Calculated properties

- AlN, -1% biaxial strain in the (0001) plane: DFT (r2SCAN) calculated smallest direct gap 5.154 eV [experimental value: unstrained AlN (P63mc): band gap = 6.3 eV (direct)]
- AlBN2 (space group P-4m2), -1% biaxial strain in the (110) plane: DFT (r2SCAN) calculated smallest direct gap 3.537 eV
- wurtzite CdSe (space group P63mc), at 2 GPa: hybrid DFT (HSE06) calculated smallest direct gap 1.398 eV [experimental value: CdSe (hexagonal, P63mc) at ambient pressure: band gap = 1.74 eV]
- ScYGaN3 (space group P3m1), on the lattice of ScInGaN3: DFT (r2SCAN) calculated smallest direct gap 2.129 eV
- boron subarsenide (B<sub>6</sub>As): HSE06@PBE calculated smallest direct gap 3.540 eV [experimental value: B6As (R-3m): smallest direct gap = 3.46 eV (film, room-temperature spectroscopic ellipsometry)]
- tetragonal GeSi<sub>7</sub> (space group I-42m, no. 121): PBE0@PBE calculated smallest direct gap 1.827 eV
- rutile MgF2 (space group P42/mnm): hybrid DFT (HSE06) calculated smallest direct gap 9.402 eV [experimental value: optical gap = 11.8 eV (single crystal)]
- In<sub>2</sub>SeS, nanosheet, -1.2% biaxial strain in its plane: HSE06@PBE calculated smallest direct gap 2.672 eV